Calculated properties

amorphous Co₆₁Ni₂₉Ta₁₀ | r2SCAN (remark: a learned potential made the glass; some cells are partly ordered) | vibrational entropy at 300 K: 3.74 k_B per atom | E_ZPE: 34.9 meV per atom
B2 ScIr (space group Pm-3m) | first-order quasi-harmonic phonons in HSE06 (with r2SCAN's k-mesh correction) | αL (directional avg., 300 K, HSE06): 7.0 ×10⁻⁶ K⁻¹ | linear expansion coefficient α averaged over 300–1000 K with the HSE06 hybrid functional: 7.4 ×10⁻⁶ K⁻¹ | Grüneisen γ (300 K, HSE06): 1.65 | HSE06 thermal pressure coefficient at 300 K: 3.84 MPa/K | HSE06 bulk modulus (Reuss average) at 300 K: 180.0 GPa | specific heat at constant pressure at 300 K calculated with HSE06: 46.8 J/(mol K)
RhBi₃ (space group Cmcm) | r2SCAN+rVV10 | E_hull: 92 meV per atom | cohesive energy Ec: 3.45 eV atom⁻¹ | N(EF): 0.49 per eV per atom | bare Sommerfeld coefficient: 4.64 mJ/(mol K²) | calculated density: 11.72 g cm⁻³ | formation energy E_f calculated with spin–orbit coupling (SOC): -0.039 eV atom⁻¹ [measured: RhBi3 (β): density 11 g/cm³ (metastable phase, X-ray)]
SnSb₃ (space group R-3m) | r2SCAN+rVV10 | E_hull: 4 meV per atom | cohesive energy Ec: 2.97 eV atom⁻¹ | N(EF): 0.28 per eV per atom | bare Sommerfeld coefficient: 2.60 mJ/(mol K²) | calculated density: 6.72 g cm⁻³ | formation energy E_f calculated with spin–orbit coupling (SOC): 0.000 eV atom⁻¹
NiPd₁₄Ag (space group Amm2) | r2SCAN | E_hull: 33 meV per atom | cohesive energy Ec: 4.04 eV atom⁻¹ | N(EF): 1.03 per eV per atom | bare Sommerfeld coefficient: 38.7 mJ/(mol K²) | calculated density: 11.52 g cm⁻³
Na4CaFe3P4O16 (space group Pm) | a learned potential, harmonic, at constant volume, without any electrons' part, on a structure that the potential relaxed and DFT didn't | harmonic heat capacity at 298 K by a learned potential: 487 J/(mol K)
Hf₃Co₂Zn (space group P4/mmm) | r2SCAN | E_hull: 15 meV per atom | cohesive energy Ec: 5.34 eV atom⁻¹ | N(EF): 0.35 per eV per atom | bare Sommerfeld coefficient: 4.98 mJ/(mol K²) | calculated density: 12.03 g cm⁻³ | formation energy E_f calculated with spin–orbit coupling (SOC): -0.348 eV atom⁻¹
barium zinc oxysulfide (BaZnOS) (space group Cmcm) | r2SCAN | vibrational contribution to the entropy at 50 K: 12.8 J/(mol K) | vibrational contribution to the entropy at 100 K: 41.6 J/(mol K) | vibrational contribution to the entropy at 200 K: 90.4 J/(mol K) | vibrational contribution to the entropy at 298 K: 124.8 J/(mol K) | vibrational contribution to the entropy at 600 K: 190.4 J/(mol K) | vibrational contribution to the entropy at 1000 K: 240.8 J/(mol K)
NbSiC₂ (space group Pmc2₁) | PBEsol+DMFT | linear specific heat coefficient γ: 3.880 mJ/(mol K²)
ScPtIn (space group P-62m) | r2SCAN | E_hull: 0.0 meV per atom | cohesive energy Ec: 5.06 eV atom⁻¹ | N(EF): 0.75 per eV per atom | bare Sommerfeld coefficient: 5.31 mJ/(mol K²) | calculated density: 10.12 g cm⁻³ | formation energy E_f calculated with spin–orbit coupling (SOC): -1.018 eV atom⁻¹
AlB2-type CrB2 (space group P6/mmm) | PBEsol+DMFT | linear specific heat coefficient γ: 13.320 mJ/(mol K²) [measured: Sommerfeld coefficient 13.59 mJ/(mol K²)]
SrN2 (space group I4/mmm) | r2SCAN | equilibrium volume at 300 K: 15.74 Å³/atom | density at 300 K: 4.07 g cm⁻³ | static bulk modulus: 72 GPa | bulk modulus (0 K): 69 GPa | bulk modulus (300 K): 66 GPa | isobaric heat capacity at 300 K: 62.7 J/(mol K) [measured: bulk modulus 78 GPa (298 K, synchrotron powder XRD in a diamond-anvil cell)]